r2SCAN+SOC run on TaRh2Al in P4/mmm, no. 123, (110) face, 4.1 Å slab finished: density of states within about 0.2 eV of the Fermi level = 0.693 states/eV per atom
HSE06 + spin-orbit coupling run on CuBe2GaTe4 in I-42m, no. 121, negative charge carriers (e⁻) finished: Seebeck coefficient at 300 K (doping 1e+18 per cm³) = -355 μV/K, Seebeck coefficient at 300 K (doping 1e+19 per cm³) = -170 μV/K, Seebeck coefficient at 300 K (doping 1e+20 per cm³) = -51 μV/K
r2SCAN run on Sr2Cu3Ga5 in P-4m2 finished: interband ε2 (0.5 eV) = 36, interband ε2 (0.75 eV) = 36, interband ε2 (1 eV) = 43, interband ε2 (1.25 eV) = 32, interband ε2 (1.5 eV) = 28, interband ε2 (2 eV) = 21
r2SCAN + spin-orbit coupling run on YbIn2Se4 in Cccm, no. 66, free holes (remark: The undoped crystal's own electrons and holes change the coefficient by 10 μV/K or more up to 10²¹ per cm³ at 300 K, up to 10²¹ at 600 K and up to 10²¹ at 900 K, and the second set's often at heavier doping and lower temperature too. Those values, of which some even have their sign reversed, hang on the overlap, and on giving electrons and holes the same relaxation time. r2SCAN can close a real gap. HSE06 gives these bands a gap of 0.88 eV; The holes are so heavy that they may hop rather than move in bands, which the calculation assumes) finished: Seebeck coefficient at 600 K (doping 1e+18 per cm³) = -76 μV/K, Seebeck coefficient at 600 K (doping 1e+19 per cm³) = -76 μV/K, Seebeck coefficient at 600 K (doping 1e+20 per cm³) = -78 μV/K, Seebeck coefficient at 600 K (doping 1e+21 per cm³) = -92 μV/K
r2SCAN run on a-N-Si (42.9 at.% Si, balance N), Ag interstitial (Ag_{i}), average over defect sites, E_F − E_VBM = 0 eV, fcc Ag reference (remark: the same calculation in HSE06 failed its lab check in oxides; a learned potential made the glass) finished: formation energy (charge +2) = 0.89 eV, formation energy (charge +1) = 0.40 eV, formation energy (charge 0) = 2.42 eV, formation energy (charge -1) = 4.09 eV
r2SCAN run on CoIr4 in I4/m, no. 87, (110) face, outermost layer half a plane of Co, subsurface Ir finished: outer atoms move out from slab middle (Co) = -0.23 Å
r2SCAN run on SrNi6In6 in Immm, no. 71 finished: states at the Fermi level per eV per atom of its element (Sr 4d) = 0.45, states at the Fermi level per eV per atom of its element (Ni 3d) = 0.69, states at the Fermi level per eV per atom of its element (In 5s) = 0.044, states at the Fermi level per eV per atom of its element (In 5p) = 0.38
r2SCAN run on NaLuPd6O8 in Pm-3 finished: volume = 11.8 Å³/atom
HSE06 run on Rb5LiSOTe in P4mm, no. 99 finished: calculated smallest direct gap = 2.447 eV
r2SCAN run on YOBr in P4/nmm, no. 129 finished: density = 4.849 g/cm³, mean distance to the nearest neighbour = 2.544 Å, lattice constant a = 3.840 Å, lattice constant c = 8.584 Å, mean distance from the Y site to its 4 nearest neighbours = 2.226 Å [experimental value: a = 3.845, c = 8.255 Å]
r2SCAN run on Na3Ca3GaP4 in P63mc, no. 186 finished: powder d = 15.1 pm/V, largest d with pump and harmonic polarised alike = 24.1 pm/V, Miller ratio = 0.081 pm/V
PBEsol run on VWMoMn in F-43m, no. 216, Ti on the vanadium site (Ti_{V}), 1/8 substitution (remark: doubtful) finished: substitution energy = -0.39 eV